compound	symmetry	observed	theory	remark	formation enthalpy [eV/atom]
RbSc₄As₂Te₃	P-6m2	-	r²SCAN	-	-1.49
CaIn₃Bi₄	C2/m	-	r²SCAN+rVV10	-	-0.18
CaPdSn₂	Cmcm	-	PET-OMat-S (machine-learned potential)	-	-0.61
Ti3TaIn2	P-3m1	-	r²SCAN	-	-0.19
TiMnRu₂	Fm-3m	-	r²SCAN	-	-0.45
Nb₃CAs	Cmcm	-	PBEsol	-	-0.68
MgSb2O6	P-31m	MgSb2O6 (P42/mnm): formation enthalpy -1733 kJ/mol (at 298 K, from the Gibbs energy and entropy)	MACE-MPA-0 (machine-learned potential)	-	-1.88
Sr₂Mg₃GaSn₄	P-4m2	-	PBEsol	-	-0.40
Ta₅Sn₂Ge	I4/mcm	-	r²SCAN+rVV10	-	-0.16
MgYPd₂	Fm-3m	-	HSE06	doubtful: it includes the strain energy of another functional's geometry	-0.94
PtInSi	P4/nmm	-	r²SCAN	-	-0.53
RbAgYBr₅	C2/c	-	r²SCAN+rVV10	-	-1.66
Cs₂Mg₂SnTe₄	C2/m	-	r²SCAN	-	-1.02
NbPt₂SSe₅	P3m1	-	r²SCAN	doubtful: it includes the strain energy of another functional's geometry	-0.60
SnTe₃	P4/nmm	-	r²SCAN+SOC	doubtful: it includes the strain energy of another functional's geometry	-0.07
TiMoPtAl₅	Pmm2	-	r²SCAN	-	-0.53
ScFePt₂	P4/mmm	-	r²SCAN	-	-0.85
Sr₁₇Ca₁₂	I-43m	-	r²SCAN	-	0.02
D022 TaNi₃	I4/mmm	-	r²SCAN	-	-0.34
ε-tantalum mononitride	P-62m	TaN (phase not stated): formation enthalpy -58.2 kcal/mol (298 K)	SCAN	-	-1.31
Cd₂TiSe₂S₂	Fmm2	-	PET-OMAD-S (machine-learned potential)	-	-0.73
CsAm2Cl8	C2/m	-	r²SCAN+rVV10	-	-2.21
LiScTe₂	P-3m1	-	MACE-MPA-0 (machine-learned potential)	-	-1.22
Ba₂Mg₂ScBi₄	C2/m	-	HSE06	doubtful: it includes the strain energy of another functional's geometry	-0.82